Computed values

rutile O2Sn | PBEsol | hole mass (harmonic mean over directions) 1.390 m_e | shear modulus (Hill average) 87.13 GPa | Young's modulus (Hill average) 226.8 GPa | elastic constant C11 228.1 GPa | elastic constant C12 161.6 GPa | elastic constant C13 142.6 GPa; vs experimental value: shear modulus = 98 GPa (polycrystal, ultrasonic), Young's modulus = 263 GPa (298 K), C11 = 261.7 GPa (cassiterite (rutile structure), 298 K), C12 = 177.2 GPa (single crystal), C13 = 155.5 GPa (single crystal)
cuprite (Cu2O), (001) in-plane biaxial strain of -0.5% | MS2 | hole mass (harmonic mean over directions) 0.324 m_e; vs experimental value: unstrained Cu2O (Pn-3m): hole mass = 0.56 m_e
GaInLi2Te4 (I-4, tetragonal) | LDA | hole mass (harmonic mean over directions) 0.351 m_e | shear modulus (Hill average) 12.15 GPa | Young's modulus (Hill average) 32.22 GPa | highest zone-centre vibration of the computed cell 354.7 cm⁻¹ | energy of mixing from LiGaTe2 and LiInTe2 in the I-42d structure 1.061 meV/atom | Poisson's ratio (Hill average) 0.326
Cs2GeH6 (Fm-3m) | SCAN | hole mass (harmonic mean over directions) 1.572 m_e
InAl2As2Sb (I-4m2) | RPBE | hole mass (harmonic mean over directions) 0.111 m_e
w-BN | PBEsol | hole mass (harmonic mean over directions) 0.692 m_e | shear modulus (Hill average) 389.4 GPa | Young's modulus (Hill average) 875.0 GPa | elastic constant C11 952.5 GPa | elastic constant C12 140.8 GPa | elastic constant C13 62.37 GPa; vs experimental value: BN (hexagonal, P63/mmc): Young's modulus = 84 GPa (ceramic); BN (zincblende, F-43m): shear modulus = 399 GPa (single crystal, Brillouin scattering)
Br6Cs2NaY (Fm-3m, cubic), same cell size and shape as Cs2NaYCl6 | PBEsol (remark: doubtful) | hole mass (harmonic mean over directions) 1.025 m_e
GeSi4Sn (I-4m2, tetragonal) | TASK | hole mass (harmonic mean over directions) 0.161 m_e